Laboratory data

| formula | cell volume V, experimental |
|---|---|
| Cs2PoBr6 (Fm-3m, Z = 4) | 1327 Å³, or 36.87 Å³ per atom |
| GdCo9Si4 (I4/mcm, 56 atoms per cell, polycrystal, powder X-ray diffraction) | 694.1 Å³, or 12.40 Å³ per atom |
| C6H5O2NS3 (P21/c, 68 atoms per cell, 150 K, diffraction) | 841.4 Å³, or 12.37 Å³ per atom |
| Er2Be2GeO7 (P-421m, Z = 2, diffraction) | 260.7 Å³, or 10.86 Å³ per atom |
| MnGa2O4 (alloy, Fd-3m, Z = 8, powder diffraction) | 605 Å³, or 10.80 Å³ per atom |
| PrMgGa (P-62m, 9 atoms per cell, diffraction) | 219.5 Å³, or 24.39 Å³ per atom |
| Ta (cI2, Im-3m, 2 atoms per cell) | 35.87 Å³, or 17.94 Å³ per atom |
| LaPt2 (alloy, Fd-3m, 24 atoms per cell) | 466.4 Å³, or 19.43 Å³ per atom |
| NiAl2O4 (spinel, Fd-3m, Z = 8, powder, 294 K, quenched from 1673 K, X-ray diffraction) | 521.9 Å³, or 9.32 Å³ per atom |
| WC (hexagonal WC, P-6m2, 2 atoms per cell, ceramic, X-ray diffraction) | 20.75 Å³, or 10.37 Å³ per atom |
| Au2Bi (maldonite, Fd-3m, 24 atoms per cell) | 506.5 Å³, or 21.10 Å³ per atom |
| PuGe2 (I41/amd, Z = 4, diffraction) | 232.4 Å³, or 19.36 Å³ per atom |
| CdIn2Se4 (tetragonal pseudocubic, P-42m, 7 atoms per cell, cell with a = c, XRD) | 196.6 Å³, or 28.09 Å³ per atom |
| Li2GeEuS4 (I-42m, Z = 2) | 329.6 Å³, or 20.60 Å³ per atom |
| HoCuW2O8 (P2/c, Z = 2, diffraction) | 292.1 Å³, or 12.17 Å³ per atom |
| KAuI4 (P21/c, Z = 4, diffraction) | 933.4 Å³, or 38.89 Å³ per atom |
| VBrO (Pmmn, 6 atoms per cell, diffraction) | 107.5 Å³, or 17.92 Å³ per atom |
| SrMnO3 (P63/mmc, 20 atoms per cell, powder X-ray diffraction) | 233.8 Å³, or 11.69 Å³ per atom |
| Ba (bcc, Im-3m, 2 atoms per cell) | 127.3 Å³, or 63.63 Å³ per atom |
| NaZnP3O9 (I-43d, Z = 16, diffraction) | 3099 Å³, or 13.84 Å³ per atom |
| BaSnO3 (cubic, Pm-3m, Z = 1) | 69.73 Å³, or 13.95 Å³ per atom |
| LiHO (P4/nmm, Z = 2, diffraction) | 54.5 Å³, or 9.08 Å³ per atom |
| PrPt3 (ordered Cu3Au type, Pm-3m, 4 atoms per cell) | 67.2 Å³, or 16.80 Å³ per atom |
| U2Mo (I4/mmm, Z = 2, diffraction) | 115.5 Å³, or 19.25 Å³ per atom |